DFT results

- LaIn3O6 (R-3): hybrid DFT (HSE06) atomic volume 15 Å³/atom
- ScBeZn (Imma): PBEsol with the coupling to phonons Sommerfeld coefficient 7.71 mJ/(mol K²)
- CaYAs2 (R-3m): DFT (r2SCAN) D_calc 4.49 g/cm3, energy relative to competing phases 142 meV per atom, E_coh 4.40 eV per atom, electronic DOS g(E_F) 0.68 per eV per atom
- LiFeScS3 (R3c): r2SCAN+rVV10 calculated lowest direct bandgap 0.92 eV
- rock-salt tantalum monocarbide, ε_biax = +0.8% in the (001) plane: DFT (PBEsol) atomic volume 11 Å³/atom; vs measured: unstrained TaC (Fm-3m): volume 11.04 Å³/atom (diffraction)
- CsNbW2Se6 (P-62m): hybrid DFT (HSE06) calculated lowest direct bandgap 1.58 eV
- GdScSi2 (Pmn2_1): DFT (PBE) formation energy -0.8 eV per atom
- RbBiSe2 (R-3m): DD-r2SCANH with spin-orbit coupling calculated band gap E_g 1.4 eV
- (SBr2Cl)(SO3Br) (P-1): r2SCAN+D4 D_calc 2.76 g/cm3, energy relative to competing phases 51 meV per atom
- La2MgSi2Te2 (P-3m1): DFT (PBEsol) 300 K nanowire resistivity for a square cross section 8 nm on a side 37.1 μΩ cm
- HfFeSi (Pnma): DFT-LDA atomic volume 14 Å³/atom
- NaTa(BO3)2 (P-31c): DFT (r2SCAN) net magnetization 0.0 μB per atom